BaAl₂As₂ (space group P2₁/c)
functional: r2SCAN and r2SCAN+rVV10
electronic contribution to the dielectric constant: 10.1
ionic dielectric constant: 7.07
refractive index: 3.18
refractive index anisotropy (Δn): 0.305
sub-bandgap reflectance: 0.271
high-frequency polarizability α_∞: 23.2 Å³ per formula unit

Ba2Pt3Cu (space group R-3m)
functional: r2SCAN
elastic constant C33: 154.6 GPa
elastic constant C44: 25.35 GPa
ν_H: 0.344
isotropic aggregate V_P: 3.435 km s⁻¹
polycrystalline shear wave velocity: 1.674 km s⁻¹
Debye temperature (elastic): 203.2 K

Sr2InGa2 (space group C2/m)
functional: r2SCAN
mean Sr Bader volume: 21.9 Å^3
mean In Bader volume: 31.7 Å^3
mean Ga Bader volume: 33.1 Å^3

Na₂PaPo₃ (space group C2/m)
functional: r2SCAN+rVV10
formation energy from the elements: -0.89 eV atom⁻¹

La₂Ru₅Si₄ (space group Fmmm)
functional: r2SCAN
atomic volume: 17.6 A^3/atom

MnIn₂CrO₆ (space group P1)
functional: HSE06
computed E_g (direct): 2.78 eV

Sr₂CaBN₃ (space group P4/mmm)
functional: PET-OMAD-S (machine-learned potential)
lowest optical phonon frequency at Γ (imaginary shown as negative): 44.97 cm⁻¹

rhombohedral LaCrO₃
functional: r2SCAN+U
atomic volume: 11.8 A^3/atom
measured: volume 11.79 Å³/atom (diffraction)

Föppl-structure LiO, +3% shear deformation between [0001] and [112̄0]
functional: r2SCAN
remark: without LO-TO splitting
highest Γ-point phonon frequency: 837 cm⁻¹
measured: unstrained LiO (P63/mmc): highest zone-centre phonon 788 cm⁻¹ (powder, Raman)

LaIr2In2 (space group I4/mmm)
functional: r2SCAN
density of electronic states g(E) within roughly 0.2 eV on either side of the Fermi level: 0.498 states/eV per atom
G_H: 18.97 GPa
Young's modulus E in the Hill approximation: 53.86 GPa
elastic constant C11: 134.0 GPa
elastic constant C12: 103.3 GPa
elastic constant C13: 89.96 GPa

RbK₂H₂F (space group I4/mmm)
functional: r2SCAN
ε(0): 7.0

GaPSe₄ (space group P2₁/c)
functional: r2SCAN+rVV10
stiffness matrix element C44: 15.8 GPa
stiffness matrix element C55: 22.3 GPa
stiffness matrix element C66: 14.9 GPa
stiffness matrix element C15: -4.4 GPa
stiffness matrix element C25: -1.6 GPa
stiffness matrix element C35: -10.1 GPa

BaHgSe (space group P4/nmm), neutral point defect V_Se, Se-rich chemical potentials
functional: r2SCAN+rVV10
formation energy: 2.61 eV

CaCu₂Al (space group R3̄m)
functional: OFR2
atomic volume: 18.9 A^3/atom

Al₂O₃(0001) [R3̄c] with a LaCd(111) [Pm3̄m] overlayer
functional: r2SCAN+rVV10 with HSE06 band edges
remark: this method failed a lab check: a barrier's change between two metals on one substrate
electron barrier height: 2.87 eV
hole barrier height: 5.32 eV

LiYW₂O₈ (space group P2/c)
functional: HSE06
computed E_g (direct): 5.23 eV
bandgap calculated with spin–orbit coupling (SOC): 5.11 eV
computed lowest direct bandgap including spin-orbit interaction: 5.22 eV